First-principles data

Compound; Symmetry; System; Theory; Remark; Result; lab value
tetragonal magnesium orthotitanate; -; magnesium on the titanium site (MgTi); r²SCAN with HSE06 band edges; further charges may be stable; emission FWHM at 300 K for electron capture in charge state -1 0.68 eV; -
tantalum dioxide (TaO₂); I4₁/a; CB electrons; HSE06 + spin-orbit coupling; -; "S at carrier concentration 1e+18 cm⁻³ and T = 600 K -615 μV/K; S at carrier concentration 1e+19 cm⁻³ and T = 600 K -418 μV/K; S at carrier concentration 1e+20 cm⁻³ and T = 600 K -234 μV/K; S at carrier concentration 1e+21 cm⁻³ and T = 600 K -95 μV/K"; -
Ti₄Rh₄AsP₃; P4̄3m; -; SOGGA; -; median ħω of optical transitions 3.414 eV; -
HoPtSn; P6̄2m; -; r2SCAN; -; cell volume per atom 21 A^3/atom; volume 21.00 Å³/atom (diffraction)
SrLaMnFeO6; R3; -; r²SCAN+U; -; net spin moment 0.8 μB per atom; -
Ca₂FeIrO₆; C2/m; -; r2SCAN; not the ground state; maximum atom-resolved spin moment 3.951 μ_B; -
La₂Mo₂N₅; P4/mmm; -; r2SCAN; -; "bare Drude plasma energy 4.07 eV; minimum unscreened plasma energy over polarizations 2.89 eV; first (lowest) plasmon energy 13.36 eV; absorptance averaged over the solar spectrum in the opaque limit 55 %; luminous transmittance of a 10 nm thick film 32 %; hyperbolic bandwidth 0.00 eV"; -
K₃Mg₂VF₉; P3̄m1; -; r²SCAN+U; -; conduction-band effective mass 0.53 m0; -
Ba5SiAt4; I4/m; -; r²SCAN+rVV10; -; "interband contribution to ε2 at 3 eV 2.5; interband contribution to ε2 at 5 eV 3.9"; -
Ti₃SnC₂ MAX phase; P6₃/mmc; -; HSE06; -; calculated E_gap 0.0 eV; -
Ba₂SrS₃; P3̄m1; -; HSE06; -; conduction-band effective mass 0.43 m0; -
Mg₄HgSe₂Te₃; Imm2; on the lattice of Mg4MnSe2Te3; HSEsol; -; calculated Eg (direct) 1.984 eV; -
Ba₂CuO₃; Immm; -; r2SCAN; -; "compressive thermal stress along a per unit temperature rise in a fixed cell at 300 K 3.1 MPa/K; ∂Pb/∂T at constant strain at 300 K 4.0 MPa/K; compressive thermal stress along c per unit temperature rise in a fixed cell at 300 K 3.1 MPa/K"; -
V₂WMoTe₈; P3m1; neutral missing molybdenum atom (Va(Mo)), 48-atom cell; r²SCAN+rVV10; -; calculated energy separation between the highest filled and lowest empty states 0.000 eV; -
ScRuRhGa; F-43m; -; HSE06; -; lowest optical-branch frequency at the BZ center (negative for an imaginary mode) 184.8 1/cm; -
Mn₃Ni₄Al; I4/mmm; -; r2SCAN; -; net spin moment 1.8 μB per atom; -
Bi2W2O9; Pbcn; self-trapped hole; r2SCAN; -; "polaron binding energy 0.36 eV; level position above the VBM 1.02 eV; lattice deformation energy 0.66 eV; activation energy for hopping 0.11 eV"; -
indium nitrate (In(NO₃)₃); Cc; -; r2SCAN; -; "stiffness matrix element C11 19.1 GPa; stiffness matrix element C12 2.1 GPa; stiffness matrix element C13 11.0 GPa; stiffness matrix element C22 24.5 GPa; stiffness matrix element C23 9.5 GPa; stiffness matrix element C33 28.6 GPa"; -
Ga₂TiO₅; C2/c; -; r2SCAN; -; "hole effective mass along a direction 20° from [101̄] 1.1 m0; hole effective mass along the b axis 2.7 m0; hole effective mass along [101] 5.8 m0"; -
La₂Pt₆P; C2/m; -; r2SCAN; -; "Drude plasma frequency 3.30 eV; root mean square (RMS) electron velocity on the Fermi surface 4.95 ×10⁵ m/s; resistivity–mean free path product (ρλ) 23.8 ×10⁻¹⁶ Ω m²; lowest plasma frequency ωp 2.82 eV; ħω_p (max) 3.83 eV; ρ0λ along the best axis 17.7 ×10⁻¹⁶ Ω m²"; -
K2VBr4; Cmmm; -; r²SCAN+U+rVV10; -; "E_VBM − E_VBM(opposite spin) 1.54 eV; fully spin-polarised energy range at the bottom of the conduction band 0.47 eV"; -
Pd₆ZnSb; P4/mmm; -; r2SCAN; -; "CIELAB lightness L* 84; CIELAB a* 1; CIELAB b* 1; metric chroma C*ab 2"; -
potassium hexahydro-closo-hexaborate (K₂B₆H₆); Fm3̄m; CB electrons; r²SCAN + spin-orbit coupling; -; maximum PF/τ at 300 K with a Seebeck coefficient of at least 100 μV/K in magnitude 14 ×10¹⁰ W/(m K² s); -
Pt₉Ga₃B₄; P6̄2c; -; r2SCAN; -; "reflectivity for light of wavelength 450 nm 47 %; reflectivity for light of wavelength 550 nm 50 %; reflectivity for light of wavelength 633 nm 47 %; reflectivity for light of wavelength 650 nm 47 %"; -